When CsSScSe in R3m, rhombohedral is calculated with r2SCAN meta-GGA (remark: doubtful), the hole conductivity effective mass (directional harmonic mean) is 0.565 m₀.
When AlB2-type B₂Mg (uniaxial strain ε = -1.5% along [112̄0]) is calculated with mBEEF, the calculated E_gap is 0.00 eV. In the lab, unstrained B2Mg (P6/mmm) shows a band gap of 0 eV (a metal, no gap).
We ran r2SCAN with HSE06 band edges on a NbCrN/InGaP₂ (110) Schottky contact (remark: this method failed its lab check) and found that its n-SBH is 0.63 eV and its p-SBH is 1.11 eV.
We ran r2SCAN meta-GGA on AlCo₂Fe in P4/mmm, tetragonal and found that its magnetic moment per atom is 1.29 μB/atom. Experiment gives AlCo2Fe (Fm-3m) a saturation moment per atom of 1.317 μB.
When CoFe₅V₆ in Immm, orthorhombic is calculated with r2SCAN meta-GGA, the minimum vanadium–iron bond distance d_min is 2.49 Å and the minimum vanadium–cobalt bond distance d_min is 2.53 Å.
When skutterudite Sn3Ir2Se3 in R-3 is calculated with r2SCAN meta-GGA, the rms displacement of Sn along c at 298 K is 0.076 Å, the u_rms,⊥c(Sn, 298 K) is 0.076 Å, the rms displacement of Ir along c at 298 K is 0.059 Å, the u_rms,⊥c(Ir, 298 K) is 0.061 Å, the rms displacement of Se along c at 298 K is 0.071 Å and the u_rms,⊥c(Se, 298 K) is 0.071 Å.
When O₂Ti in Pbcn, orthorhombic is calculated with HSE06 hybrid DFT, the calculated E_gap is 3.70 eV. Measurements on O2Ti (tetragonal) find a band gap of 3.05 eV.
When AsNaS₂ in C2/c, monoclinic is calculated with N12 (remark: without LO-TO splitting), the highest phonon wavenumber at q = 0 (without LO–TO splitting) is 384 1/cm.
When wurtzite CdTe in P6₃mc, hexagonal (+3% biaxial strain parallel to (112̄0)) is calculated with DFT-LDA, the softest optical mode frequency at q = 0 (negative if unstable) is 30.68 1/cm.
When NbWS3Se in R3m is calculated with rev-vdW-DF2, the heat of formation is -0.98 eV atom⁻¹.
When the (20-1) surface of C10H14N2O8P2Zn2 in P21/c (ending in H (out of C2H) over O (out of CH2O2), H (out of HNO), P (out of CP), HO (out of ZnCH3O), ZnCH2 (out of ZnCH3O), C (out of CP), NO (out of HNO), CH2O (out of CH2O2), C2H, 2 C (out of C2H) and CH2O2) is calculated with r2SCAN+rVV10, the energy of occupied surface states above the valence band maximum is 0.57 eV, the depth of empty surface states below the conduction band minimum is 0.39 eV and the tensile surface stress τ averaged over in-plane directions is 0.0 N/m.
We ran GW (G₀W₀@r2SCAN) on SeTe in P1, triclinic and found that its calculated E_g^dir is 1.02 eV, its Z factor at the valence band edge is 0.74, its quasiparticle weight at the conduction band minimum is 0.75, its bandgap calculated with spin–orbit coupling (SOC) is 0.83 eV and its calculated E_g^dir (with SOC) is 0.87 eV. Experiment gives Se0.5Te0.5 (alloy, P3121) an optical gap of 0.75 eV (approximate, nominal composition, optical absorption).
We ran DFT (PBEsol) on the (101̄0) face of Cl₃CoTl in P6₃/mmc, hexagonal (film thickness 11.7 Å) and found that its work function φ is 5.18 eV.
We ran r2SCAN+U on AlO₆TiV₂ in R3, rhombohedral and found that its minimum aluminum–oxygen bond distance d_min is 1.85 Å, its minimum titanium–oxygen bond distance d_min is 1.92 Å and its minimum vanadium–oxygen bond distance d_min is 2.00 Å.
When Ag₂CaGa₂ in I4/mmm, tetragonal is calculated with r2SCAN meta-GGA, the Drude plasma frequency is 6.42 eV, the RMS Fermi velocity is 8.28 ×10⁵ m/s, the ρλ is 10.4 ×10⁻¹⁶ Ω m², the smallest principal plasma frequency is 6.08 eV, the maximum Drude plasma frequency is 7.05 eV and the resistivity–mean free path product along the best axis is 9.82 ×10⁻¹⁶ Ω m².
We ran r2SCAN+rVV10 on Cu₂Hg₂O₅ in P4₂/m, tetragonal and found that its calculated E_gap is 0.00 eV.
We ran r2SCAN meta-GGA on Pt₆TaTi in P4/mmm, tetragonal and found that its heat of formation is -0.76 eV atom⁻¹.
We ran r2SCAN meta-GGA on Zn2Ta2O7 in C2/c and found that its calculated E_g^dir (with SOC) is 4.34 eV.
We ran HSE06 hybrid DFT on Cu₂S₃Sr₂ in C2/m, monoclinic and found that its calculated E_gap is 2.39 eV.
When Al₄As₂NP in P3m1, trigonal (pressurized to 2 GPa) is calculated with DFT (PBEsol), the volume is 18.5 A^3/atom.
When Se₈Ti₅Tl in C2/m, monoclinic is calculated with r2SCAN meta-GGA, the density of states at the Fermi level with spin-orbit coupling is 0.36 per eV per atom.
When Ca2MnWN4 in Pmn21 is calculated with r2SCAN meta-GGA, the elastic constant C44 is 52.9 GPa, the elastic constant C55 is 46.3 GPa and the elastic constant C66 is 1.7 GPa.
When LaGe5 in Immm is calculated with r2SCAN meta-GGA, the DOS at the Fermi level is 0.43 per eV per atom.
We ran r2SCAN+rVV10 on Ba₂Bi₄PdRh in Amm2, orthorhombic and found that its Ba 5d partial density of states at the Fermi level per eV per Ba atom is 0.27, its Rh 4d partial density of states at the Fermi level per eV per Rh atom is 0.55, its Pd 4d partial density of states at the Fermi level per eV per Pd atom is 0.22, its Bi 6s partial density of states at the Fermi level per eV per Bi atom is 0.030 and its Bi 6p partial density of states at the Fermi level per eV per Bi atom is 0.38.